Computed values

Calculations on a random alloy of HgxCd1−xTe (x = 0.257) in F-43m, No. 216 with r2SCAN+rVV10 yield an average volume per atom of 34.6 A^3/atom. Calculations on Pb4SeTe2S in Cmmm, No. 65 with GGA-PBEsol yield an average volume per atom of 30.3 A^3/atom. Calculations on K2NaBiF6 in P21/c with r²SCAN yield an average volume per atom of 17.1 A^3/atom. With PET-OMAD-S (machine-learned potential), we obtain for cubic perovskite BaNbO3 in Pm-3m (+2% biaxial strain in the (110) plane) an average volume per atom of 13.9 A^3/atom. As measured, unstrained BaNbO3 (Pm-3m) has a volume of 13.18 Å³/atom (diffraction). With r²SCAN, we obtain for Ti2Zr2SiGe in Imma, No. 74 an average volume per atom of 17.9 A^3/atom. Calculations on SrRhGe2Si in I4mm with r²SCAN yield an average volume per atom of 19.4 A^3/atom. With PET-MAD-S 1.6+D3(BJ) (machine-learned potential), we obtain for Na3TeF in Pm-3m, No. 221 (+1% equibiaxial strain in (001)) an average volume per atom of 19.6 A^3/atom. Calculations on Nb3Ta3Li2O16 in C2, No. 5 with GGA-PBEsol yield an average volume per atom of 11.4 A^3/atom. With MACE-MPA-0 (machine-learned potential), we obtain for TaBiS4 in I41/a, No. 88 an average volume per atom of 24.4 A^3/atom. Calculations on Al7Au3La in R-3c, No. 167 with r²SCAN yield an average volume per atom of 18.5 A^3/atom. Calculations on PbSn3Te4 in Pm-3m, No. 221 (at 6 GPa) with SCAN yield an average volume per atom of 29.1 A^3/atom. Calculations on Mo3Pt5 in P4/mmm with GGA-PBEsol yield an average volume per atom of 14.9 A^3/atom. With HSE, we obtain for ordered Mg0.4Zn0.6O in C2, No. 5 an average volume per atom of 11.9 A^3/atom. With MACE-MPA-0 (machine-learned potential), we obtain for Ti3MoN4 in Pmmm, No. 47 an average volume per atom of 9.6 A^3/atom. With MS2, we obtain for SrNaSb in F-43m, No. 216 an average volume per atom of 36.8 A^3/atom. With r²SCAN, we obtain for antiperovskite CuMn3N in Pm-3m, No. 221 an average volume per atom of 12.2 A^3/atom.